First-principles data

Within r²SCAN, La2PtAl3 (R-3m) (at 1 GPa) is found to have a volume of 20.9 Å³ per atom.
Li on the Be site (Li_{Be}) in Be2PN3 (Cmc21) was studied in r2SCAN with HSE06 band edges (remark: further charges may be stable), where its unpaired electrons (charge 0) equals 1 and its unpaired electrons (charge -1) equals 0.00.
NiAs-type ScTe was studied in r2SCAN+rVV10, where its calculated band gap equals 0.00 eV.
Within r²SCAN, Cs2Cd3ScF12 (R-3m) is found to have a states at the Fermi level per eV per atom of its element (Cd 4d) of 0.17, a states at the Fermi level per eV per atom of its element (Sc 3d) of 0.002 and a states at the Fermi level per eV per atom of its element (F 2p) of 0.13.
YPd5Al (P4/mmm) was studied in r²SCAN, where its mean Bader basin volume (Y) equals 13.2 Å³, its mean Bader basin volume (Pd) equals 19.7 Å³ and its mean Bader basin volume (Al) equals 5.7 Å³.
Within HSE06, a S–Al defect pair (S_{Si}–Al_{Si}) in diamond cubic Si (Fd-3m) (remark: at or just beyond a band edge in HSE06) is found to have a transition level above valence band (0/-1) of 1.23 eV and a transition level below conduction band (0/-1) of -0.09 eV.
the junction between Si0.75Ge0.1875Sn0.0625 and Ge0.5Si0.5, pseudomorphic on Ge0.5Si0.5(001) was studied in HSE06 + SOC, where its electron barrier from the first layer into the second equals 0.157 eV, its hole barrier from the first layer into the second equals -0.110 eV, its calculated first layer's gap equals 0.921 eV and its calculated second layer's gap equals 0.968 eV.
Rb2PtAs2 (Cmcm) was studied in HSE06, where its calculated least direct gap equals 1.20 eV, its calculated band gap with spin-orbit coupling equals 1.15 eV and its calculated least direct gap with spin-orbit coupling equals 1.17 eV.
InAl4S7 (Pmn21) was studied in r²SCAN, where its energy above hull equals 69 meV/atom, its cohesive energy equals 4.21 eV/atom and its density equals 2.55 g/cm³.
Within r²SCAN, EuTmCuS3 (Cmcm) (remark: 4f levels left out; 4f moments left out) is found to have a gap slope with pressure of -36.1 meV/GPa, a calculated gap slope with log volume of 2.28 eV, a calculated least direct gap slope with log volume of 0.58 eV, a log moment slope with log volume of 0.02 and a hydrostatic bulk modulus of 63.0 GPa.
La8Co3Pt (P1) was studied in r²SCAN, where its states at the Fermi level per eV per atom of its element (La 5d) equals 0.68, its states at the Fermi level per eV per atom of its element (La 4f) equals 0.066, its states at the Fermi level per eV per atom of its element (Co 3d) equals 0.43 and its states at the Fermi level per eV per atom of its element (Pt 5d) equals 0.13.
Zn5STe4 (R3m) was studied in PET-MAD-S 1.6 (machine-learned potential) (remark: without LO-TO splitting), where its highest zone-center phonon equals 303 cm⁻¹.
Within HSE06, Cu2MgSnS4 (I-4) is found to have a calculated least direct gap of 1.54 eV. Experimentally, Cu2MgSnS4 (I-4) has a band gap of 1.55 eV (film, optical absorption).
Within HSE06, HfWSi2C4 (P3m1) is found to have a volume of 12.2 Å³ per atom.
N on the O site (N_{O}) in Ca2TiSnSi2O10 (P-1) (site 2i at 0.1 0.68 0.87, in the growth that favours it most) was studied in r2SCAN with HSE06 band edges (remark: further charges may be stable), where its formation energy with Fermi level in mid gap equals 3.04 eV.
Within r²SCAN, Ca2Pt4Zn5 (Fmmm) is found to have an interband ε2 (0.5 eV) of 72, an interband ε2 (0.75 eV) of 42, an interband ε2 (1 eV) of 39, an interband ε2 (1.25 eV) of 35, an interband ε2 (1.5 eV) of 27 and an interband ε2 (2 eV) of 13.
Within HSE06, the InGeTaS5(101) surface (P-1) (3 S termination above InS2, from the bulk band edges) is found to have a surface ionization energy of 6.07 eV.
Within r2SCAN with HSE06 band edges, the interface between largely disordered HfMg and a-HfO2, with 7 O/nm² at the interface (remark: a learned potential made the glass; doubtful) is found to have a hole barrier of 4.529 eV.
Within PBEsol, SnC (P3m1) (+1.6% biaxial strain in the (0001) plane) (remark: doubtful) is found to have a static dielectric constant of 14.5.
AuSbSe3 (C2/m) was studied in r2SCAN+rVV10, where its formation energy equals -0.12 eV per atom.
Ba3Al2P4 (Pnma) was studied in r2SCAN+rVV10, where its volume equals 27.0 Å³ per atom.
YScZr2 (Amm2) was studied in r²SCAN, where its elastic constant (C11) equals 146 GPa, its elastic constant (C12) equals 25.0 GPa, its elastic constant (C13) equals 36.6 GPa, its elastic constant (C22) equals 137 GPa, its elastic constant (C23) equals 28.9 GPa and its elastic constant (C33) equals 116 GPa.
Y3CoC4 (P-1) was studied in r²SCAN, where its width of hyperbolic range equals 0.00 eV and its mean interband ε2 from 800 to 2500 nm equals 28.
LaYCo (Cm) was studied in r²SCAN, where its electrons per atom (filled shells, La 5d) equals 2.5, its band centre from the Fermi level (filled shells, La 5d) equals -1.60 eV, its electrons per atom (filled shells, La 4f) equals 0.2, its band centre from the Fermi level (filled shells, La 4f) equals -1.22 eV, its electrons per atom (filled shells, Y 4d) equals 2.0 and its band centre from the Fermi level (filled shells, Y 4d) equals -1.41 eV.
Y3SbP (Pnma) was studied in r2SCAN+rVV10, where its magnetic moment equals 0.04 μB per atom.
Within r²SCAN, PtTe2 deposited on AlGaN2(000-1) is found to have an interface energy of 1.80 J/m².
GdWO4Cl (C2/m) was studied in r²SCAN, where its vibrational free energy (50 K) equals 60 meV/atom, its vibrational free energy (100 K) equals 57 meV/atom, its vibrational free energy (200 K) equals 42 meV/atom, its vibrational free energy (298 K) equals 19 meV/atom, its vibrational free energy (600 K) equals -89 meV/atom and its vibrational free energy (1000 K) equals -288 meV/atom.
Within r2SCAN+rVV10 and r2SCAN, As2P (Cm) is found to have an elastic constant (C11) of 43.3 GPa, an elastic constant (C12) of 9.3 GPa, an elastic constant (C13) of 6.8 GPa, an elastic constant (C22) of 145 GPa, an elastic constant (C23) of 32.7 GPa and an elastic constant (C33) of 49.4 GPa.
CdMnS2 (P3m1) was studied in r²SCAN, where its density equals 4.10 g/cm³, its energy above competing phases equals 16 meV/atom and its cohesive energy equals 3.49 eV/atom.
Na3AlCr2S6 (C2/m) was studied in r²SCAN, where its mean field temperature equals 85 K and its Curie Weiss temperature equals 84 K.
Y6CrO12 (R-3) was studied in r²SCAN, where its nearest neighbours (Cr–O) equals 1.86 Å and its nearest neighbours (Y–O) equals 2.17 Å.
Within r2SCAN shifted to the HSE06 gap, B8O (Pm) is found to have a refractive index at long wavelengths of 2.50, an electronic permittivity of 6.25, a refractive index at 589 nm of 2.58, a birefringence at long wavelengths of 0.012, a birefringence at 589 nm of 0.016 and a Abbe number of 25.